Simulation summary

At the DFT-r2SCAN level, L21 Fe₂CoSi (space group Fm3̄m, #225) shows a formation energy per atom of -0.14 eV atom⁻¹.

According to DFT-r2SCAN, LiZn₂AlS₄ (space group I4̄, #82) has a formation energy per atom of -1.22 eV atom⁻¹.

According to DFT-PBE, Mg₂H₃F (space group Imma, #74) has a formation energy per atom of -1.00 eV atom⁻¹.

At the DFT-PBEsol level, TiNbCN (space group I4₁md, #109) shows a formation energy per atom of -1.22 eV atom⁻¹.

At the DFT-r2SCAN level, ZrCu2Al3 (space group P6/mmm) shows a formation energy per atom of -0.33 eV atom⁻¹.

According to r2SCAN+U+rVV10, Co2CrCl6 (space group Pnnm) has a formation energy per atom of -1.12 eV atom⁻¹.

According to r2SCAN+rVV10, RbBaP (space group Pnma, #62) has a formation energy per atom of -0.90 eV atom⁻¹.

According to DFT-r2SCAN, ZnSeO₄ (space group Cmcm, #63) has a formation energy per atom of -1.03 eV atom⁻¹. Measurements on ZnSeO4 (phase not stated) find a formation enthalpy of -674 kJ/mol, or -1.16 eV/atom.

According to r2SCAN+rVV10, HgMnS₂ (space group R3m, #160) has a formation energy per atom of -0.63 eV atom⁻¹.

According to DFT-r2SCAN, Ta₂MoB₂ (space group P4/mbm, #127) has a formation energy per atom of -0.77 eV atom⁻¹.

At the r2SCAN+rVV10 level, AgInSe (space group P4/nmm, #129) shows a formation energy per atom of -0.19 eV atom⁻¹.

At the r2SCAN+rVV10 level, ArZrCl₃ (space group P6₃/mmc, #194) (spin polarisation off) shows a formation energy per atom of -1.70 eV atom⁻¹.

At the DFT-PBE level, rutile RuO₂ shows a formation energy per atom of -1.05 eV atom⁻¹. As measured, it has a formation enthalpy of -313.5 kJ/mol, or -1.083 eV/atom (298.15 K, solid-electrolyte emf with measured heat capacities).

At the r2SCAN+rVV10 level, RbYTe₂ (space group P6₃/mmc, #194) shows a formation energy per atom of -1.66 eV atom⁻¹.

According to r2SCAN+U, Na2AgMnCl6 (space group P21/c) has a formation energy per atom of -1.48 eV atom⁻¹.

At the r2SCAN+rVV10 level, ScTeBr (space group Pmmn, #59) shows a formation energy per atom of -1.65 eV atom⁻¹.

At the DFT-r2SCAN level, TiH₂ (space group P4₂/mnm, #136) shows a formation energy per atom of -0.34 eV atom⁻¹. Experiment gives TiH2 (phase not stated) a formation enthalpy of -144.3 kJ/mol (298 K).

According to DFT-r2SCAN, Ag₂In₃ (space group P3̄m1, #164) has a formation energy per atom of 0.00 eV atom⁻¹.

At the DFT-r2SCAN level, La₃YI₂O₁₂Cl₂ (space group P2, #3) shows a formation energy per atom of -2.17 eV atom⁻¹.

At the r2SCAN+D4 level, BiSeBr (space group Pmn2₁, #31) shows a formation energy per atom of -0.60 eV atom⁻¹.

According to DFT-HSE06, SrCuF₅ (space group C2/c, #15) has a formation energy per atom of -2.61 eV atom⁻¹.

According to r2SCAN+rVV10, Cs₂CdO₂ (space group I4/mmm, #139) has a formation energy per atom of -1.24 eV atom⁻¹.

According to DFT-r2SCAN, BaNiP (space group P6₃/mmc, #194) has a formation energy per atom of -0.86 eV atom⁻¹.

According to DFT-PBE, NiCuBe2 (space group Fm-3m) has a formation energy per atom of -0.27 eV atom⁻¹.